DFT results

When LaSiTe3 (R-3) is calculated with r2SCAN+rVV10, harmonic, the r2SCAN first phonon gap ω_top/ω_bottom (no gap = 1) is 1.49, the E_ZPE (r2SCAN) is 25.9 meV per atom and the lattice vibrational entropy (r2SCAN, T = 298 K) is 215.5 J/(mol K).
When Co6PdNi (Pmm2) is calculated with PBEsol+DMFT, the linear specific heat coefficient γ is 132.40 mJ/(mol K²).
In the lab, Lu2Si2O7 (C2/m) shows a volume of 12.51 Å³/atom (293 K, diffraction) and a density of 6.02 g/cm³ (type C (monoclinic), powder, 293 K, pycnometer). We ran DFT-r2SCAN on β-Lu2Si2O7 and found that its equilibrium volume at 300 K is 12.62 Å³/atom, its density ρ at T = 300 K is 6.20 g/cm3, its static bulk modulus B_0 is 157 GPa, its bulk modulus at 0 K is 155 GPa, its bulk modulus at 300 K is 154 GPa and its C_p(300 K) is 188 J/(mol K).
We ran DFT-r2SCAN on ScPd2Cu (Fm-3m) and found that its energy above hull (E_hull) is 78 meV per atom, its E_coh is 4.67 eV/atom, its total DOS at the Fermi energy is 0.59 per eV per atom, its band-structure Sommerfeld coefficient γ_band is 5.60 mJ/(mol K²) and its density is 8.75 g/cm3.
We ran DFT-r2SCAN on Sc3Pd4Ge4 (Immm) and found that its energy above hull (E_hull) is 9 meV per atom, its E_coh is 4.86 eV/atom, its total DOS at the Fermi energy is 0.55 per eV per atom, its band-structure Sommerfeld coefficient γ_band is 14.3 mJ/(mol K²) and its density is 7.51 g/cm3.
When TiPd5 (Cmmm) is calculated with DFT-r2SCAN, the energy above hull (E_hull) is 0.0 meV per atom, the E_coh is 4.69 eV/atom, the total DOS at the Fermi energy is 0.47 per eV per atom, the band-structure Sommerfeld coefficient γ_band is 6.60 mJ/(mol K²) and the density is 10.81 g/cm3.
We ran r2SCAN+U on Ba5Ti4TaO15 (Cmmm) and found that its energy above hull (E_hull) is 3 meV per atom, its total DOS at the Fermi energy is 0.09 per eV per atom, its band-structure Sommerfeld coefficient γ_band is 5.5 mJ/(mol K²), its density is 6.60 g/cm3 and its formation energy with SOC is -3.401 eV/atom.
We ran PBEsol+DMFT on HfZr3Co4Ni4In4 (P-43m) and found that its linear specific heat coefficient γ is 77.31 mJ/(mol K²).
When Sr2CaAu4Ga3 (P-4m2) is calculated with DFT-r2SCAN, the energy above hull (E_hull) is 73 meV per atom, the E_coh is 3.45 eV/atom, the total DOS at the Fermi energy is 0.48 per eV per atom, the band-structure Sommerfeld coefficient γ_band is 11.3 mJ/(mol K²), the density is 8.68 g/cm3 and the formation energy with SOC is -0.670 eV/atom.
As measured, Bi2O3 (P21/c) has a heat capacity of 114 J/(mol K) (298.15 K, evaluated compilation). When bismite (Bi2O3) is calculated with DFT-r2SCAN, the constant-volume heat capacity at 50 K is 33.0 J/(mol K), the constant-volume heat capacity at 100 K is 60.5 J/(mol K), the constant-volume heat capacity at 200 K is 93.0 J/(mol K), the constant-volume heat capacity at 298 K is 107.0 J/(mol K), the constant-volume heat capacity at 600 K is 119.5 J/(mol K) and the constant-volume heat capacity at 1000 K is 123.0 J/(mol K).
We ran DFT-r2SCAN on Pd5PtGa2 (Pbam) and found that its energy above hull (E_hull) is 55 meV per atom, its E_coh is 4.43 eV/atom, its total DOS at the Fermi energy is 0.85 per eV per atom, its band-structure Sommerfeld coefficient γ_band is 16.00 mJ/(mol K²), its density is 12.24 g/cm3 and its formation energy with SOC is -0.443 eV/atom.
We ran r2SCAN+U on NiAu2ScO6 (C2/c) and found that its energy above hull (E_hull) is 161 meV per atom, its total DOS at the Fermi energy is 0.29 per eV per atom, its band-structure Sommerfeld coefficient γ_band is 6.7 mJ/(mol K²), its density is 7.93 g/cm3 and its formation energy with SOC is -1.226 eV/atom.